Simulation summary

Fe7Ni (space group Im-3m) was studied in r2SCAN + SOC, where its spin magnetization μ₀M equals 2.48 T.
Within r2SCAN + SOC, monoclinic Co4As3P (space group No. 6) is found to have a spin magnetization μ₀M of 0.15 T.
When CoNi (alloy, Fm-3m) is measured, the saturation moment per atom is 1.235 μB (magnetic induction). L10 CoNi (space group No. 123) was studied in r2SCAN + SOC, where its spin magnetization μ₀M equals 1.42 T.
Within r2SCAN + SOC, tetragonal MoCrRh6 (space group No. 123) is found to have a spin magnetization μ₀M of 0.24 T.
Within r2SCAN + SOC, cubic Rb2GeVF6 (space group No. 225) is found to have a spin magnetization μ₀M of 0.22 T.
Within r2SCAN + SOC, orthorhombic FeCoNiIr (space group No. 47) is found to have a spin magnetization μ₀M of 1.51 T.
Experimentally, Fe0.25Pt0.75 (alloy, Fm-3m) has a saturation moment per atom of 0.94 μB (4.2 K, magnetization). Within r2SCAN + SOC, orthorhombic FePt3 (space group No. 47) is found to have a spin magnetization μ₀M of 0.85 T.
Within r2SCAN + SOC, tetragonal NbV4Fe5 (space group No. 123) is found to have a spin magnetization μ₀M of 0.44 T.
Within r2SCAN + SOC, rhombohedral Li2CaMnCl6 (space group No. 146) is found to have a spin magnetization μ₀M of 0.27 T.
Within r2SCAN + SOC, cubic TaFe4Ir (space group No. 216) is found to have a spin magnetization μ₀M of 1.51 T.